At the GGA-PBEsol level, A15 Mo₃Ge shows an orientation-averaged linear thermal expansion coefficient αL(300 K) of 6.288 ppm/°C, an average Grüneisen parameter at 300 K of 1.853, a Cp(300 K) of 94.44 J/(mol K) and a S(298.15 K) of 113.40 J/(mol K).
According to GGA-PBEsol, KNa3H4 [Pm-3m] (remark: doubtful) has an orientation-averaged linear thermal expansion coefficient αL(300 K) of 45.83 ppm/°C, an average Grüneisen parameter at 300 K of 1.497, a Cp(300 K) of 157.12 J/(mol K) and a S(298.15 K) of 182.64 J/(mol K).
In experiments on ZrB2 (P6/mmm), the linear thermal expansion coefficient is 6.88 10⁻⁶/K (293 to 1373 K), the heat capacity is 48.2 J/(mol K) (C32, 298 K) and the standard entropy is 35.9 J/(mol K) (298 K). At the PET-OMAD-S (machine-learned potential) level, AlB2-type zirconium diboride (ZrB2) [P6/mmm] shows an orientation-averaged linear thermal expansion coefficient αL(300 K) of 6.001 ppm/°C, an average Grüneisen parameter at 300 K of 1.448, a Cp(300 K) of 50.25 J/(mol K) and a S(298.15 K) of 38.22 J/(mol K).
Experimentally, NaF (Fm-3m) at ambient pressure has a heat capacity of 48.86 J/(mol K) (298 K) and a standard entropy of 51.5 J/(mol K) (298.15 K). Experimentally, NaF (NaCl structure, Fm-3m) at ambient pressure has a linear thermal expansion coefficient of 32.5 10⁻⁶/K (300 K, X-ray). Experimentally, NaF (rock salt, Fm-3m) at ambient pressure has a Grüneisen parameter of 1.503 (300 K, from expansion, bulk modulus, heat capacity). At the GGA-PBEsol level, rock-salt sodium fluoride (NaF) [Fm3̄m] (at 4.5 GPa) shows an orientation-averaged linear thermal expansion coefficient αL(300 K) of 21.66 ppm/°C, an average Grüneisen parameter at 300 K of 1.430, a Cp(300 K) of 45.22 J/(mol K) and a S(298.15 K) of 46.24 J/(mol K).
As measured, PbTe (Fm-3m) has a linear thermal expansion coefficient of 19.8 10⁻⁶/K (cubic, 300 K), a Grüneisen parameter of 2.03 (rocksalt, temperature-independent value, diffraction), a heat capacity of 50.7 J/(mol K) (NaCl type, 300 K) and a standard entropy of 110 J/(mol K) (altaite, 298.15 K). According to GGA-PBE, rock-salt lead(II) telluride (PbTe) has an orientation-averaged linear thermal expansion coefficient αL(300 K) of 25.65 ppm/°C, an average Grüneisen parameter at 300 K of 2.592, a Cp(300 K) of 52.42 J/(mol K) and a S(298.15 K) of 113.74 J/(mol K).
In experiments on CaTe (Fm-3m), the standard entropy is 80.8 J/(mol K) (B1, 298.15 K). At the GGA-PBE level, rock-salt calcium telluride (CaTe) [Fm3̄m] shows an orientation-averaged linear thermal expansion coefficient αL(300 K) of 16.56 ppm/°C, an average Grüneisen parameter at 300 K of 1.515, a Cp(300 K) of 49.48 J/(mol K) and a S(298.15 K) of 82.92 J/(mol K).
Experimentally, ZnS (cubic, F-43m) at ambient pressure has a linear thermal expansion coefficient of 6.8 10⁻⁶/K (300 K) and a standard entropy of 57.7 J/(mol K) (298 K). Experimentally, ZnS (sphalerite, F-43m) at ambient pressure has a heat capacity of 45.8 J/(mol K) (298 K). Experimentally, ZnS (zincblende, F-43m) at ambient pressure has a Grüneisen parameter of -0.14 (low-temperature limit, from thermal expansion). At the PET-OMAD-S (machine-learned potential) level, zinc-blende ZnS [F-43m] (at 7.5 GPa) shows an orientation-averaged linear thermal expansion coefficient αL(300 K) of 2.588 ppm/°C, an average Grüneisen parameter at 300 K of 0.413, a Cp(300 K) of 43.90 J/(mol K) and a S(298.15 K) of 56.76 J/(mol K).
According to GGA-PBEsol, beta-LiPb has an orientation-averaged linear thermal expansion coefficient αL(300 K) of 26.69 ppm/°C, an average Grüneisen parameter at 300 K of 1.594, a Cp(300 K) of 49.14 J/(mol K) and a S(298.15 K) of 82.74 J/(mol K).
Experimentally, CsI (Pm-3m) has a Grüneisen parameter of 1.94, a heat capacity of 52.2 J/(mol K) and a standard entropy of 127 J/(mol K) (298 K). Experimentally, CsI (cubic, Pm-3m) has a linear thermal expansion coefficient of 50 10⁻⁶/K (single crystal). At the GGA-PBEsol level, cubic cesium iodide (CsI) [Fm3̄m] shows an orientation-averaged linear thermal expansion coefficient αL(300 K) of 40.59 ppm/°C, an average Grüneisen parameter at 300 K of 1.659, a Cp(300 K) of 52.64 J/(mol K) and a S(298.15 K) of 126.20 J/(mol K).
According to GGA-PBEsol, cubic YTi₃N₄ [Pm3̄m] has an orientation-averaged linear thermal expansion coefficient αL(300 K) of 9.830 ppm/°C, an average Grüneisen parameter at 300 K of 2.345, a Cp(300 K) of 162.64 J/(mol K) and a S(298.15 K) of 147.12 J/(mol K).
According to GGA-PBEsol, B1 lanthanum arsenide (LaAs) has an orientation-averaged linear thermal expansion coefficient αL(300 K) of 9.718 ppm/°C, an average Grüneisen parameter at 300 K of 1.481, a Cp(300 K) of 48.92 J/(mol K) and a S(298.15 K) of 77.64 J/(mol K).
Measurements on BeTe (F-43m) find a linear thermal expansion coefficient of 7.66 10⁻⁶/K (300 K, handbook value). According to PET-OMAD-S (machine-learned potential), BeTe [F-43m] has an orientation-averaged linear thermal expansion coefficient αL(300 K) of 6.987 ppm/°C, an average Grüneisen parameter at 300 K of 0.794, a Cp(300 K) of 41.26 J/(mol K) and a S(298.15 K) of 53.12 J/(mol K).